Calculated properties

With r2SCAN+D3(BJ), we obtain for triclinic C₄H₅BrN₂O [No. 2] (P = 1 GPa) a calculated lowest direct band-gap energy E_dir of 3.983 eV.
With HSE06, we obtain for rhombohedral SrNa₆F₈ [No. 148] a calculated lowest direct band-gap energy E_dir of 7.701 eV.
Calculations on rhombohedral RbTlBa₂Br₆ [No. 146] with WC yield a calculated lowest direct band-gap energy E_dir of 4.468 eV.
Calculations on triclinic ordered Rb₀.₅K₀.₅HSO₃ [No. 1] (uniaxial [001] strain of +1.5%) with HSE06 yield a calculated lowest direct band-gap energy E_dir of 6.510 eV, an energy difference ΔE with respect to the unstrained lattice of 0.051 meV atom⁻¹ and a uniaxial stress (+ tensile, − compressive) of 0.282 GPa.
Calculations on tetragonal ordered CsBaAs₀.₅Sb₀.₅ [No. 99] (P = 2 GPa) with PBEsol yield a calculated lowest direct band-gap energy E_dir of 0.809 eV.
With GW (G0W0 from r2SCAN), we obtain for orthorhombic Se [No. 20] (uniaxial [010] strain of -2%) a calculated lowest direct band-gap energy E_dir of 2.141 eV. In experiments on unstrained Se (P3221), the smallest direct gap is 1.95 eV (at an unstated temperature).
With HSE06, we obtain for tetragonal NaHSeO₄ [No. 82] a calculated lowest direct band-gap energy E_dir of 5.375 eV.
With HISS, we obtain for cubic ordered FrBa₀.₅Sr₀.₅F₃ [No. 225] (+2% biaxial strain in (111), no Poisson relaxation) a calculated lowest direct band-gap energy E_dir of 8.328 eV, an energy difference ΔE with respect to the unstrained lattice of 4.820 meV atom⁻¹ and an average in-plane stress (σ_xx + σ_yy)/2 (tensile > 0) of 1.544 GPa.
Calculations on KNaZn2Sb2 [P-3m1] with HSE06 yield a calculated lowest direct band-gap energy E_dir of 1.454 eV and a reciprocal of the direction-averaged inverse hole effective mass of 0.157 m0.
With MN15-L, we obtain for cubic RbBaHgBi [No. 216] a calculated lowest direct band-gap energy E_dir of 1.025 eV.
Calculations on CsBiS2 [R-3m] with r²SCAN yield a calculated lowest direct band-gap energy E_dir of 1.985 eV. As measured, CsBiS2 (β, CsSbS2 type, P21/c) has a band gap of 1.43 eV.
Calculations on inverse spinel Mg₂TiO₄ [No. 74] with r²SCAN yield a calculated lowest direct band-gap energy E_dir of 3.162 eV.
With TASK, we obtain for zinc-blende MgTe (-4.5% [111] uniaxial strain, lateral dimensions fixed) a calculated lowest direct band-gap energy E_dir of 4.638 eV. Experiment gives unstrained MgTe (F-43m) a band gap of 3.6 eV.
Calculations on orthorhombic ordered Sc₀.₅In₀.₂₅Al₀.₂₅N [No. 65] with rev-vdW-DF2 yield a calculated lowest direct band-gap energy E_dir of 0.902 eV.
With HSE06, we obtain for a monoclinic Y₂Sc₂AlN₅(110) slab [No. 12] (12.1 Å thick) a calculated lowest direct band-gap energy E_dir of 1.419 eV.
Calculations on tetragonal MgSe [No. 136] (P = 1.5 GPa) with r2SCAN0 yield a calculated lowest direct band-gap energy E_dir of 4.782 eV. Experimentally, MgSe (zincblende, F-43m) at ambient pressure has a band gap of 4.0 eV.
With HSE06, we obtain for HgCd3S3Te [P3m1] a calculated lowest direct band-gap energy E_dir of 0.271 eV.
Calculations on trigonal Li₃YSc₂S₃Te₃ [No. 157] with HISS yield a calculated lowest direct band-gap energy E_dir of 2.965 eV.
With HISS, we obtain for triclinic C₈H₆N₂O₂Se₄ [No. 2] (P = 1.5 GPa) a calculated lowest direct band-gap energy E_dir of 1.316 eV and a reciprocal of the direction-averaged inverse hole effective mass of 0.412 m0.
Calculations on tetragonal RbK₄CuO₂S [No. 123] with HISS+SOC yield a calculated lowest direct band-gap energy E_dir of 3.271 eV.
Calculations on trigonal LiIrS₂ [No. 164] with HSE06 yield a calculated lowest direct band-gap energy E_dir of 2.404 eV, a polycrystalline shear modulus in the Voigt-Reuss-Hill approximation of 46.04 GPa, a VRH Young's modulus of 116.5 GPa, an elastic stiffness constant C11 of 217.8 GPa, an elastic stiffness constant C12 of 67.03 GPa and an elastic stiffness constant C13 of 39.00 GPa.
Calculations on MgZnO2 [Pmmn] (-0.75% biaxial strain in the (100) plane) with B1WC yield a calculated lowest direct band-gap energy E_dir of 4.597 eV. In experiments on MgZnO2 (alloy, P63mc), the band gap is 4.5 eV (film).
With HSE06, we obtain for hexagonal CuCNSe [No. 186] (same cell size and shape as CuCNS) a calculated lowest direct band-gap energy E_dir of 3.136 eV.
With HSE06, we obtain for triclinic BeK₂SiTeSe₃ [No. 1] a calculated lowest direct band-gap energy E_dir of 3.566 eV.